First-principles data

We ran r2SCAN, from the Fermi surface on Sc2NiB2 (No. 65) and found that its mean free-carrier plasma frequency ωpl is 4.71 eV.
When Re5RuB2 (Cm) is calculated with r2SCAN, the heat of formation is -0.22 eV atom⁻¹.
We ran r2SCAN on CeNCl (P4/nmm) and found that its atomic volume is 18.2 Å^3/atom.
We ran r2SCAN on CaIn2P2 (P63/mmc) and found that its calculated bandgap energy is 0.84 eV.
When MgPd4As2 (P42/mnm) is calculated with r2SCAN, the net magnetization is 0.00 μB/atom.
When CsCoFeO4 (P31c) is calculated with r2SCAN+U, the maximum on-site magnetic moment is 3.55 μB, the saturation magnetization is 0.00 T and the energy advantage of parallel spin alignment over the best alternative arrangement is -579 meV per magnetic atom.
When Al2SnO(BO3)2 (R-3) is calculated with r2SCAN+rVV10, the min. optical phonon freq. (Γ point) is -54 cm-1 and the max. Gamma-point phonon frequency (incl. LO/TO splitting) is 1385 cm-1.
When KNa2NiO2 (I4/mmm) is calculated with r2SCAN, the density ρ is 3.01 g/cc, the formation energy ΔEcp relative to the most competing phases is 18 meV per atom and the cohesive energy per atom is 3.44 eV atom⁻¹.
We ran r2SCAN on NdPt3Cd2In3 (No. 38) and found that its density ρ is 11.35 g/cc and its total density of states (TDOS) at EF is 0.421 per eV per atom.
When Lu2W3Os (No. 166) is calculated with r2SCAN, the density ρ is 16.19 g/cc, the formation energy ΔEcp relative to the most competing phases is 67 meV per atom, the cohesive energy per atom is 6.88 eV atom⁻¹ and the total density of states (TDOS) at EF is 0.54 per eV per atom.
When Nb2RuCu (No. 139) is calculated with r2SCAN, the electronic density of states near the Fermi level (within about 0.2 eV) is 0.720 states/eV per atom, the average band velocity magnitude at EF is 4.621 10⁵ m/s, the Voigt–Reuss–Hill shear modulus is 45.88 GPa, the Young's modulus (Voigt–Reuss–Hill average) is 128.3 GPa, the elastic constant C11 is 224.5 GPa and the elastic constant C12 is 214.0 GPa.
We ran r2SCAN on Cs2YF6 (Fm-3m) and found that its maximum on-site magnetic moment is 0.16 μB, its saturation magnetization is 0.06 T, its Fermi-level spin polarization magnitude is 100 % and its energy advantage of parallel spin alignment over the best alternative arrangement is 2 meV per magnetic atom.
When LaNi2Si2 (No. 139) is calculated with PBE, the heat of formation is -0.78 eV atom⁻¹.
When Ta2B3Se (P-3m1) is calculated with PBE, the density ρ is 10.09 g/cc, the formation energy ΔEcp relative to the most competing phases is -19 meV per atom, the cohesive energy per atom is 6.99 eV atom⁻¹ and the total density of states (TDOS) at EF is 0.32 per eV per atom.
We ran r2SCAN+rVV10 on Ba2NF (No. 141) and found that its atomic volume is 22.7 Å^3/atom.
When MgCl2·H2O (No. 31) is calculated with rev-vdW-DF2, the atomic volume is 15.5 Å^3/atom.
When B2 RuAl (Pm-3m) (at 3 GPa) is calculated with PBEsol, the elastic constant C44 is 144.1 GPa, the Poisson's ratio νH in the Hill approximation is 0.278, the polycrystalline P-wave velocity is 6.957 km/s, the polycrystalline shear wave velocity is 3.859 km/s and the Debye temperature ΘD from the average sound velocity is 544.3 K. When RuAl (Pm-3m) at ambient pressure is measured, the Poisson's ratio is 0.28 (polycrystal, experimental column of Table 8).
We ran PBEsol on YGaAlN3 (No. 156) and found that its ε(0) is 65.8.
When TaWMoN3 (No. 156) is calculated with PBEsol, the electrical resistivity at 300 K is 52.6 uOhm cm.
When fluorite-type NiSi2 is calculated with r2SCAN, the electrical resistivity at 300 K is 11.6 uOhm cm. As measured, NiSi2 (Fm-3m) has a resistivity of 50 μΩ cm.
We ran PBEsol on CdHgSe2 (No. 156) and found that its min. optical phonon freq. at Γ (imag. as negative) is 24.71 cm-1.
When Yb2InGe2 (P4/mbm) is calculated with r2SCAN, the calculated bandgap energy is 0.00 eV.
We ran PBEsol on Ti3AlC (No. 221) and found that its electronic density of states near the Fermi level (within about 0.2 eV) is 0.575 states/eV per atom, its Voigt–Reuss–Hill shear modulus is 108.5 GPa, its Young's modulus (Voigt–Reuss–Hill average) is 266.4 GPa, its elastic constant C11 is 346.9 GPa, its elastic constant C12 is 70.61 GPa and its elastic constant C44 is 92.33 GPa. Experiment gives it a shear modulus of 83.4 GPa (powder) and a Young's modulus of 208.9 GPa (powder).
When ScAlO3 (No. 160) (temperature: 300) is calculated with Boltzmann equation in r2SCAN, the mean phonon thermal conductivity at 300 K calculated with the r2SCAN functional is 21.2 W/m-K.